Calculated properties

Within r2SCAN, against HSE06's band edges, copper substituting for cadmium (Cu_Cd) in CdZn4Se4S (#44) is found to have a defect's acceptor level, above the valence-band top of 1.12 eV and a defect's deepest level, from the nearer band edge of 1.12 eV.
ZnFeF4 (#65) (at 300 K) was studied in r2SCAN+U, where its lattice thermal conductivity within one 100 nm grain (a) equals 4.9 W/(m K), its lattice thermal conductivity within one 100 nm grain (b) equals 5.0 W/(m K) and its lattice thermal conductivity within one 100 nm grain (c) equals 7.1 W/(m K).
U4Re7Si6 (#229) was studied in r²SCAN, where its highest phonon frequency equals 376 cm-1, its mean phonon frequency equals 203 cm-1, its Debye temperature of the mean phonon frequency equals 390 K, its widest phonon gap equals 129 cm-1, its zero point energy equals 37.8 meV/atom and its isochoric specific heat at 298 K equals 0.159 J/(g K).
Within r2SCAN with spin–orbit coupling, conduction-band electrons in La2YInO6 (#14) is found to have a Seebeck coefficient at 600 K (doping 1e+18 per cm³) of -532 μV/K, a Seebeck coefficient at 600 K (doping 1e+19 per cm³) of -337 μV/K, a Seebeck coefficient at 600 K (doping 1e+20 per cm³) of -162 μV/K and a Seebeck coefficient at 600 K (doping 1e+21 per cm³) of -65 μV/K.
C7H12Cl3CuNO (#2) was studied in r2SCAN+rVV10, where its mean Bader charge (N) equals -1.36 e, its mean Bader charge (H) equals 0.21 e, its mean Bader charge (Cu) equals 1.06 e, its mean Bader charge (C) equals 0.13 e, its mean Bader charge (O) equals -1.20 e and its mean Bader charge (Cl) equals -0.64 e.
Within r²SCAN, Sc4AsS3 (#139) is found to have an elastic constant (C11) of 239 GPa, an elastic constant (C12) of 32.9 GPa, an elastic constant (C13) of 33.0 GPa, an elastic constant (C33) of 235 GPa, an elastic constant (C44) of 43.3 GPa and an elastic constant (C66) of 42.4 GPa.
Cs2Cu3SnF12 (#14) was studied in r²SCAN, where its elastic constant (C11) equals 54.0 GPa, its elastic constant (C12) equals 20.9 GPa, its elastic constant (C13) equals 21.3 GPa, its elastic constant (C22) equals 69.4 GPa, its elastic constant (C23) equals 18.0 GPa and its elastic constant (C33) equals 60.8 GPa.
Within LDA, ZrTe2 (#166) is found to have a density of states within about 0.2 eV of the Fermi level of 0.300 states/eV per atom and a mean Fermi velocity of 4.670 10⁵ m/s.
Within r²SCAN, Ba4Pd3Zn (Pmm2) is found to have an elastic constant (C44) of 11.2 GPa, an elastic constant (C55) of 12.7 GPa and an elastic constant (C66) of 14.3 GPa.
Within r²SCAN, GeSi5N8 (P-1) is found to have a density of 3.60 g/cm³, an energy above competing phases of 3 meV/atom and a cohesive energy of 5.76 eV/atom.
Within r²SCAN, Mg4PtBi (#15) is found to have a states at Fermi level with spin-orbit coupling of 0.31 per eV per atom.
Fe2N (#2) was studied in r²SCAN, where its elastic constant (C44) equals 73.4 GPa, its elastic constant (C55) equals 90.3 GPa, its elastic constant (C66) equals 80.4 GPa, its elastic constant (C14) equals -0.7 GPa, its elastic constant (C15) equals -1.7 GPa and its elastic constant (C16) equals -7.9 GPa.
PdSe (#194) was studied in r²SCAN, where its electrons per atom (filled shells, Pd 4d) equals 9.0, its band centre from the Fermi level (filled shells, Pd 4d) equals -3.13 eV, its electrons per atom (filled shells, Se 4p) equals 4.3 and its band centre from the Fermi level (filled shells, Se 4p) equals -4.23 eV.
Within r²SCAN, Mg4In5Bi (#47) is found to have a mean Bader charge (Mg) of 1.37 e, a mean Bader charge (In) of -1.05 e and a mean Bader charge (Bi) of -0.24 e.
Within r²SCAN, CrPd4Au (#12) is found to have an elastic constant (C11) of 257 GPa, an elastic constant (C12) of 137 GPa, an elastic constant (C13) of 111 GPa, an elastic constant (C22) of 249 GPa, an elastic constant (C23) of 115 GPa and an elastic constant (C33) of 274 GPa.
Within PBEsol, 2H-ScCuO2 is found to have a computed smallest direct gap of 2.328 eV. Experiment gives ScCuO2 (3-layer polytype, R-3m) an optical gap of 3.88 eV (powder, UV-vis absorption spectra).